First-principles data

1. Mg2SiO4 in Imma: DD-r²SCANH calculated bandgap 7.96 eV [measured: Mg2SiO4 (forsterite, Pnma): band gap = 8.7 eV (300 K, normal-incidence specular reflectance)]
2. LiGaTeO5 in P-1: r²SCAN formation energy from the elements -1.60 eV atom⁻¹
3. RhNiCr in Amm2, non-spin-polarized: r²SCAN volume per atom 11.9 Å³ per atom
4. α-YSF: r²SCAN+rVV10 magnetization M 0.00 μ_B/atom
5. wurtzite BeO in P63mc, at 10 GPa: Tersoff (force field) volume per atom 7.1 Å³ per atom [measured: BeO (P63mc) at ambient pressure: volume = 6.90 Å³/atom (diffraction)]
6. CuLi5O2S in P4/mmm: r²SCAN formation energy from the elements -1.57 eV atom⁻¹
7. Sn2PdAg in P-3m1: r²SCAN density of electronic states g(E) within roughly 0.2 eV on either side of the Fermi level 0.343 states/eV per atom, average band velocity magnitude at E_F 10.16 10⁵ m/s, isotropic shear modulus μ (Hill approximation) 22.68 GPa, isotropic Young's modulus in the Voigt–Reuss–Hill (VRH) scheme 62.52 GPa, elastic tensor component C11 104.5 GPa, elastic tensor component C12 85.03 GPa
8. AgYPo2 in P3m1: HSE magnetization M 0.00 μ_B/atom